First-principles data

[r2SCAN] TiPdZn (P4/nmm): enthalpy of formation = -0.5 eV/atom
[r2SCAN] CuPt-ordered Ga0.5Al0.5As: D_calc = 4.49 g/cm3, ΔE vs. competing phases = 3 meV/atom
[r2SCAN] CaGeS2 (Pmc21): Pugh's ratio B/G = 1.54, v_l = 4.97 km/s, transverse speed of sound = 2.93 km/s, average sound velocity = 3.25 km/s, Debye characteristic temperature = 350 K, minimum lattice thermal conductivity κ_min = 0.79 W/m·K
[HSE06] orthorhombic AgCr(SeO3)2 (#33): theoretical bandgap energy = 3.9 eV
[revTPSS] orthorhombic FeSb2 (#58): V/N = 19 Å3/atom [measured: volume 20.32 Å³/atom (diffraction)]
[r²SCAN+rVV10] Ag2FeSnSe4 (Pmn21): electron DOS mass m_de = 0.22 m₀, N_c at 300 K = 2.6e+18 per cm³, splitting between the lowest CB and the next like-spin CB = 0.38 eV, valence-band hole effective mass = 1.9 m₀, hole density-of-states effective mass = 3.6 m₀, effective valence band density of states (300 K) = 1.7e+20 per cm³
[strained cells' levels (r²SCAN, without spin-orbit coupling)] monoclinic Y3NTe3 (#14): deformation potential constant for holes = 1.0 eV
[r2SCAN] hexagonal Pt9Cu3B5 (#189): ε′(633 nm) = -4.6, optical dielectric constant (imaginary part, 633 nm) = 22
[PBEsol] MgTmSn (I4/mmm), (100) surface, 4.4 Å film: work function φ = 3.5 eV
[r2SCAN] cubic OsGa (#221): V/N = 14 Å3/atom
[PET-OMat-S (machine-learned potential)] zinc-blende BeS (#216), -2% uniaxial strain parallel to [001]: min. optical phonon freq. at Γ (imag. as negative) = 562.6 1/cm
[r2SCAN] Nb3Ru4Al (P4/mmm): PDOS(E_F) of niobium 4d orbitals per eV per atom of Nb = 0.64, PDOS(E_F) of ruthenium 4d orbitals per eV per atom of Ru = 0.42, PDOS(E_F) of aluminum 3p orbitals per eV per atom of Al = 0.12
[the Wannier-Mott model (on r²SCAN's masses and permittivity)] tetragonal ZnGa2GeP4 (#121) (remark: by the Wannier-Mott model): theoretical exciton binding energy E_b accounted for in the optical band gap = 0.02 eV
[r²SCAN+rVV10] monoclinic C12H11ClN2O8 (#15): E above hull = 428 meV/atom, cohesive energy E_c = 4.79 eV/atom, D_calc = 1.72 g/cm3
[r²SCAN with HSE06 band edges] Ba3ZnPtO6 (R-3c), Zn on Pt's site, in the growth that favours it most (remark: further charges may be stable): energy of defect formation with the Fermi level at the gap centre = -0.03 eV
[r²SCAN+U] monoclinic Ca2AlVO5 (#8): mean Ca Bader volume = 11.6 Å^3, mean Al Bader volume = 3.6 Å^3, mean V Bader volume = 7.6 Å^3, mean O Bader volume = 14.6 Å^3